First-principles data

Calculations on KCu4Cl5 (space group No. 82) with r²SCAN yield a density of 3.49 g/cm³ and a cohesive energy of 3.17 eV/atom.
Calculations on YCl3 (space group No. 167) with r2SCAN+rVV10 yield a volume of 27.4 Å³ per atom. Measurements on YCl3 (C2/m) find a volume of 31.05 Å³/atom (diffraction).
Calculations on HgF2 (space group No. 225) (under 3 GPa pressure) with PBE0@PBE yield a calculated band gap of 3.73 eV.
With HSE, we obtain for LiBiSe2 (space group No. 166) a calculated least direct gap of 1.57 eV.